DFT results

Within r²SCAN, Ag2Mg2SeO6 (C2/m) is found to have a shear modulus of 36.5 GPa, a tensile modulus of 96.0 GPa, a Poisson's coefficient ν of 0.32, a density of 5.19 g/cm³, a bulk modulus of 75.0 GPa and an elastic anisotropy (universal index) of 11.
Within r²SCAN, Fe2NiIr (I4/mmm) is found to have an interband contribution to ε2 at 0.5 eV of 20, an interband contribution to ε2 at 0.75 eV of 39, an interband contribution to ε2 at 1 eV of 52, an interband contribution to ε2 at 1.25 eV of 43, an interband contribution to ε2 at 1.5 eV of 39 and an interband contribution to ε2 at 2 eV of 48.
Within HSE06, FeNi2ZnN (P4/mmm) (remark: doubtful: the cells may be in different spin or electronic states, so their differences needn't come from the stated change) is found to have a softest optical mode frequency at q = 0 (negative if unstable) of 129.2 cm^-1.
KLi2AsSe4 (I-42m) was studied in r2SCAN+rVV10, where its average atomic basin volume of potassium from Bader analysis equals 20.3 Å^3, its average atomic basin volume of lithium from Bader analysis equals 4.2 Å^3, its average atomic basin volume of arsenic from Bader analysis equals 17.2 Å^3 and its average atomic basin volume of selenium from Bader analysis equals 39.0 Å^3.
Within TASK, NaTbO2 (R-3m) is found to have a calculated band gap of 0.98 eV.
Within r2SCAN+rVV10 with HSE06 band edges, R-3 SbI3(01-12) on R3m MoS2(0001) is found to have a VBO (SbI3 − MoS2) of -0.48 eV and a CBO (SbI3 − MoS2) of 0.30 eV.
AlSb (F-43m) was studied in r2SCAN with spin–orbit coupling, where its S_undoped(900 K) equals -117 uV/K.
Experiment gives MnN (theta-MnN, tetragonally distorted NaCl type, I4/mmm) an ordered moment of 3.3 μB (for Mn, 300 K, neutron powder diffraction). MnN (P4/mmm) was studied in r2SCAN+U (remark: the magnetic order is undecided), where its largest local moment equals 3.83 μ_B, its saturation magnetic polarisation Js equals 0.23 T, its absolute spin polarisation at the Fermi level equals 24 % and its energy gain of the FM state over the most stable alternative spin configuration equals -128 meV per magnetic atom.
ordered GeSe0.5S0.5 (R3m) was studied in r2SCAN+rVV10, where its cell volume per atom equals 21.7 Å^3/atom.
Within PBEsol+DMFT, the (10-10) surface of layered LiMoO2 (R-3m) (6.4 Å film) is found to have a max. long-lived d moment (PM state) of 0.638 μ_B, an instantaneous d-shell moment (maximum over sites) of 1.820 μ_B and a QP mass enhancement of 1.471.
Within r²SCAN, Ta2W3(107) surface (I4/mmm) is found to have a vacuum work function of 4.48 eV.
Mg4MnN4 (P-1) was studied in r2SCAN shifted to the HSE06 gap, where its calculated absorption edge offset above Eg equals 0.03 eV, its direct-transition absorption onset at α = 10 × 10⁴ cm⁻¹ equals 1.63 eV, its coefficient of direct absorption for 589 nm light equals 12 per μm and its ideal solar conversion efficiency of a 0.5 micron thick PV cell without phonon-assisted absorption equals 30.8 %.